Simulation summary

compound & symmetry & system & theory & atomic volume [Å^3/atom] & lab value \\
\hline
LiSn2Sb2 & R-3m & - & vdW-DF-cx & 26.9 & - \\
ordered Ta0.5Nb0.5N & P-6m2 & - & PBEsol & 10.6 & - \\
Rh2GdGeSi & P4/mmm & - & r2SCAN & 17.0 & - \\
rock-salt PbSe & Fm-3m & - & PBE & 30.0 & volume 28.71 Å³/atom (diffraction) \\
nickel aluminum silicide Ni5Al4Si6 & I-4 & no spin & r2SCAN & 13.5 & - \\
Ba2N (dibarium nitride) & R-3m & at 2 GPa & PBEsol & 30.3 & Ba2N (R-3m) at ambient pressure: volume 35.03 Å³/atom (293 K, diffraction) \\
manganese iron rhenium oxide Mn2FeReO6 & P21/c & - & r2SCAN & 10.4 & - \\
AlAsO4 (aluminum arsenate) & I41md & - & PBE & 9.3 & AlAsO4 (P3121): volume 13.61 Å³/atom (173 K, diffraction) \\
BaGe2 & P-3m1 & - & LDA & 26.3 & BaGe2 (I41/amd): volume 27.93 Å³/atom (diffraction) \\
Cu4TiS4 & I-42m & - & r²SCANh & 17.3 & - \\
mercury tin fluoride Hg5Sn2F12 & P-1 & - & r²SCAN+rVV10 & 16.6 & - \\
titanium iron osmium silicide Ti3Fe4Os2Si3 & I4/mmm & - & r2SCAN & 12.1 & - \\
thallium silver aluminum fluoride TlAgAlF5 & Amm2 & - & r2SCAN & 15.7 & - \\
ThOS (thorium oxysulfide) & P4/nmm & - & SevenNet-l3i5 (machine-learned potential) & 17.9 & volume 17.62 Å³/atom (100 K, diffraction) \\
vacancy-ordered double perovskite cesium hexabromostannate & - & - & optB88-vdW & 35.8 & - \\
ZB gallium arsenide & - & - & GFN1-xTB (tight binding) & 24.1 & volume 22.59 Å³/atom (diffraction) \\
KAsH2 & Cm & - & r²SCAN+rVV10 & 20.8 & - \\
Li2LaAl4 & R-3m & - & r2SCAN & 20.2 & - \\
Eu-Ni-Ga compound EuNiGa & Pnma & - & r2SCAN & 19.0 & - \\
CaPb2PdO6 & Cmmm & - & r2SCAN & 13.9 & - \\
Pd2CuAu & P3m1 & - & optB88-vdW & 15.3 & - \\
Li-Pt-Zn compound LiPt2Zn & I4/mmm & - & r2SCAN & 13.7 & - \\
SrSn2Se4 & Ama2 & - & r²SCAN+rVV10 & 30.5 & SrSn2Se4 (Fdd2): volume 28.99 Å³/atom (293 K, diffraction) \\
ZnMgSSe & P3m1 & -1.5% biaxial strain in the (0001) plane & LDA & 21.4 & - \\
BaZnSiO4 (barium zinc orthosilicate) & P63 & - & r²SCANh & 14.8 & - \\
LuAgF4 & P4/nbm & - & r2SCAN & 13.9 & - \\
P3O4F5 & Cm & - & r²SCAN+D4 & 15.8 & - \\
lithium zirconium sulfide LiZr3S6 & R-3 & - & r²SCAN+rVV10 & 21.1 & - \\
C (carbon) & Fd-3m & at 9 GPa & PET-OMAD-S (machine-learned potential) & 5.5 & C (Fd-3m) at ambient pressure: volume 5.67 Å³/atom (293 K, diffraction) \\
cesium yttrium selenide CsYSe2 & R-3m & - & r²SCAN+rVV10 & 32.0 & - \\
CsMnAs & P4/nmm & - & r²SCAN+rVV10 & 28.2 & - \\
indium gallium antimonide InGa2Sb3 & I-4m2 & - & PBE+D3(BJ) & 31.3 & - \\